{"compound": "FeHfF6", "space_group": "Immm", "method": "r2SCAN+U", "heat of formation [eV per atom]": -3.5}
{"compound": "AlB2-type yttrium diboride", "space_group": "P6/mmm", "method": "r²SCAN", "heat of formation [eV per atom]": -0.6}
{"compound": "CuIn₃S₅", "space_group": "C222", "method": "HSE06+D3", "heat of formation [eV per atom]": -0.6}
{"compound": "TaWNi3Ir3", "space_group": "Pm", "method": "r²SCAN", "heat of formation [eV per atom]": -0.4}
{"compound": "Pd₅GaPb", "space_group": "P4/mmm", "method": "r²SCAN", "heat of formation [eV per atom]": -0.4}
{"compound": "PbTa₂S₃", "space_group": "P3̄m1", "method": "r2SCAN+rVV10", "heat of formation [eV per atom]": -0.9}
{"compound": "Hg₂As₂O₃", "space_group": "I2₁3", "method": "HSE06+D3", "heat of formation [eV per atom]": -0.7}
{"compound": "NbZr2CN2", "space_group": "P3m1", "method": "PET-OMAD-S (machine-learned potential)", "heat of formation [eV per atom]": -1.5}
{"compound": "SrReO₄Cl", "space_group": "Pmn2₁", "method": "r²SCAN", "heat of formation [eV per atom]": -2.3}
{"compound": "titanium(III) chloride", "space_group": "P1̄", "method": "rev-vdW-DF2", "heat of formation [eV per atom]": -1.8, "experiment": "TiCl3 (phase not stated): formation enthalpy = -172.3 kcal/mol (298 K, reduction equilibria)"}
{"compound": "Hg2Nb2O6Se", "space_group": "Fd-3m", "method": "r²SCAN", "heat of formation [eV per atom]": -1.9}
{"compound": "KCr₃S₅", "space_group": "C2/m", "method": "GGA-PBE", "heat of formation [eV per atom]": -0.9}
{"compound": "marcasite-type copper diselenide", "method": "r²SCAN", "heat of formation [eV per atom]": -0.1, "experiment": "formation enthalpy = -43.1 kJ/mol (at 298 K, by calorimetry)"}
{"compound": "Ti₂PtAl", "space_group": "P4/mmm", "method": "MACE-MPA-0 (machine-learned potential)", "heat of formation [eV per atom]": -0.6}
{"compound": "PdSbSe", "space_group": "P213", "method": "r²SCAN", "heat of formation [eV per atom]": -0.4}
{"compound": "aluminum orthoborate", "space_group": "C2/c", "method": "r2SCAN0", "heat of formation [eV per atom]": -3.0}
{"compound": "Mn4AsCl5", "space_group": "P2/m", "method": "r2SCAN+U+rVV10", "heat of formation [eV per atom]": -1.2}
{"compound": "Be2GaC", "space_group": "P-3m1", "method": "r²SCAN", "heat of formation [eV per atom]": 0.1}
{"compound": "RuSbAs", "space_group": "P2₁/c", "method": "r²SCAN", "heat of formation [eV per atom]": -0.3}
{"compound": "potassium disulfate", "space_group": "C2", "method": "r²SCAN", "heat of formation [eV per atom]": -1.8, "experiment": "K2S2O7 (C2/c): formation enthalpy = -1986.6 kJ/mol, or -1.8718 eV/atom (298 K)"}
{"compound": "Mg₃CdSe₄", "space_group": "P4̄3m", "method": "PET-OMat-S+D3(BJ) (machine-learned potential)", "heat of formation [eV per atom]": -1.1}
{"compound": "Sn2Sb2Te2Se3", "space_group": "P-3m1", "method": "r2SCAN+rVV10", "heat of formation [eV per atom]": -0.3}
{"compound": "MgZn2Te3", "space_group": "I-4m2", "method": "PET-OMAD-S (machine-learned potential)", "heat of formation [eV per atom]": -0.5}
{"compound": "BaSr₂Bi₂", "space_group": "P3̄m1", "method": "r2SCAN+rVV10", "heat of formation [eV per atom]": -1.1}
{"compound": "Na₁₀Li₁₈Si₇O₂₈", "space_group": "P1", "method": "r²SCAN", "heat of formation [eV per atom]": -2.4}
{"compound": "ScTcBe₂", "space_group": "Fm3̄m", "method": "r²SCAN", "heat of formation [eV per atom]": -0.1}
{"compound": "NbWTi₂O₈", "space_group": "Cm", "method": "GGA-PBEsol", "heat of formation [eV per atom]": -2.7}
{"compound": "HfTiNi6", "space_group": "P4/mmm", "method": "r²SCAN", "heat of formation [eV per atom]": -0.5}
{"compound": "Ba₂MgCl₆", "space_group": "I4/m", "method": "r2SCAN+rVV10", "heat of formation [eV per atom]": -2.7}
{"compound": "TlVWCl₆", "space_group": "P3m1", "method": "r2SCAN+U", "heat of formation [eV per atom]": -1.2}
{"compound": "cesium pentafluoroaluminate", "space_group": "P6̄m2", "method": "r²SCAN", "heat of formation [eV per atom]": -3.5}
{"compound": "Na₃Li₂IO₆", "space_group": "C2/m", "method": "r²SCAN", "heat of formation [eV per atom]": -1.5}